1. triclinic V9Si8O23F4 (P-1, no. 2): HSE06 calculated smallest valence-to-conduction band separation at the same k-point 3.65 eV
2. CsLiCu2Cl4 (I222): HSE06 calculated smallest valence-to-conduction band separation at the same k-point 4.66 eV, bandgap calculated with spin–orbit coupling (SOC) 3.95 eV
3. monoclinic Ag2Mo3O10 (C2/m, no. 12): HSE06 calculated smallest valence-to-conduction band separation at the same k-point 0.90 eV, bandgap calculated with spin–orbit coupling (SOC) 0.85 eV, calculated lowest direct bandgap including spin-orbit interaction 0.89 eV
4. orthorhombic Ba8Sn4S15 (Pca21, no. 29), r2SCAN+rVV10 optimized structure: HSE06 calculated smallest valence-to-conduction band separation at the same k-point 2.86 eV [experimental value: band gap = 2.31 eV (orthorhombic)]
5. monoclinic Ba2TeS4 (P21/m, no. 11): HSE06 calculated smallest valence-to-conduction band separation at the same k-point 2.21 eV, bandgap calculated with spin–orbit coupling (SOC) 2.19 eV, calculated lowest direct bandgap including spin-orbit interaction 2.19 eV
6. BaNpTaO6 (P-31c): HSE06 calculated smallest valence-to-conduction band separation at the same k-point 3.12 eV
7. tetragonal KPaO2Se (P4mm, no. 99): HSE06 calculated smallest valence-to-conduction band separation at the same k-point 3.30 eV, bandgap calculated with spin–orbit coupling (SOC) 2.58 eV, calculated lowest direct bandgap including spin-orbit interaction 3.08 eV
8. monoclinic titanium trisulphide (P21/m, no. 11): HSE06 calculated smallest valence-to-conduction band separation at the same k-point 1.11 eV, bandgap calculated with spin–orbit coupling (SOC) 1.07 eV [experimental value: band gap = 0.9 eV (77 K, photocurrent spectroscopy)]
9. FeO2 (P42/mnm): r²SCANh calculated smallest valence-to-conduction band separation at the same k-point 2.15 eV, ρ 4.89 g/cm³
10. Mg3FeInN4 (P21/c): r2SCAN calculated smallest valence-to-conduction band separation at the same k-point 1.56 eV
11. orthorhombic RbZnAuTe2 (Pbcm, no. 57): HSE06 calculated smallest valence-to-conduction band separation at the same k-point 2.57 eV, bandgap calculated with spin–orbit coupling (SOC) 2.06 eV, ρ 5.77 g/cm³, decomposition energy ΔEd (compound minus competing phases) 30 meV per atom
12. monoclinic NbP3O9 (Cc, no. 9): HSE06 calculated smallest valence-to-conduction band separation at the same k-point 2.05 eV
13. LiGaS2 (Pna21): HSE06 calculated smallest valence-to-conduction band separation at the same k-point 4.30 eV, bandgap calculated with spin–orbit coupling (SOC) 4.28 eV [experimental value: optical gap = 4.02 eV (at 80 K, from a Tauc plot of absorption, on a single crystal), band gap = 4.15 eV (orthorhombic Pna21, single crystal, optical absorption)]
14. tetragonal strontium tetrafluoroberyllate (I41/a, no. 88): HSE06 calculated smallest valence-to-conduction band separation at the same k-point 10.09 eV
15. trigonal RhSCl (P3m1, no. 156): r²SCAN+rVV10 calculated smallest valence-to-conduction band separation at the same k-point 1.77 eV
16. orthorhombic Tl2MnF5·H2O (Cmcm, no. 63): HSE06 calculated smallest valence-to-conduction band separation at the same k-point 3.38 eV, bandgap calculated with spin–orbit coupling (SOC) 3.36 eV
17. monoclinic Na3EuI6 (C2, no. 5): HSE06 calculated smallest valence-to-conduction band separation at the same k-point 0.76 eV
18. monoclinic thallic chloride (C2/m, no. 12): HSE06 calculated smallest valence-to-conduction band separation at the same k-point 3.40 eV, bandgap calculated with spin–orbit coupling (SOC) 3.31 eV, calculated lowest direct bandgap including spin-orbit interaction 3.40 eV
19. monoclinic Ca2ZnF6 (P21/c, no. 14): HSE06 calculated smallest valence-to-conduction band separation at the same k-point 8.00 eV, bandgap calculated with spin–orbit coupling (SOC) 7.95 eV
20. monoclinic Ga3AsTe2Se (Cm, no. 8): HSE06 calculated smallest valence-to-conduction band separation at the same k-point 1.39 eV, bandgap calculated with spin–orbit coupling (SOC) 1.28 eV, calculated lowest direct bandgap including spin-orbit interaction 1.28 eV
21. Li3V4O12 (P1): HSE06 calculated smallest valence-to-conduction band separation at the same k-point 2.17 eV
22. orthorhombic LiGe3P3 (Pmc21, no. 26): r2SCAN calculated smallest valence-to-conduction band separation at the same k-point 1.52 eV
23. C11H11N5O7 (P-1): HSE06 calculated smallest valence-to-conduction band separation at the same k-point 2.67 eV, bandgap calculated with spin–orbit coupling (SOC) 2.58 eV
24. orthorhombic Y2BC2H (Pnma, no. 62): HSE06 calculated smallest valence-to-conduction band separation at the same k-point 0.91 eV